Values from experiment

compound	unit cell volume (lab-measured) [Å³]
Mg2Sn (Fm-3m, Z = 4, 300 K)	307.5
KYP4O12 (C2/c, Z = 4, 293 K, diffraction)	933.6
RhCr3 (β A15, Pm-3n, 8 atoms per cell, annealed at 1200 °C)	100.9
KTb2CuS4 (Cmcm, Z = 4, diffraction)	730.3
SrLiH3 (inverse cubic perovskite, Pm-3m, 5 atoms per cell, 298 K, XRD)	56.31
Cs2MnTe2 (Ibam, Z = 4, diffraction)	864
Fe3C (Pnma, Z = 4, 340 K, diffraction)	155.3
Sr2CrOsO6 (R-3, hexagonal axes, 30 atoms per cell, 298 K, neutron powder diffraction)	356
RbInSe2O6 (Pnma, 40 atoms per cell, 200 K, diffraction)	670.7
HfAs (TiAs type, P63/mmc, 8 atoms per cell, 298 K)	155.7
SmPtSn (P-62m, Z = 3, Guinier X-ray powder diffraction)	198.6
AmCl3 (P63/m, 8 atoms per cell, diffraction)	198.9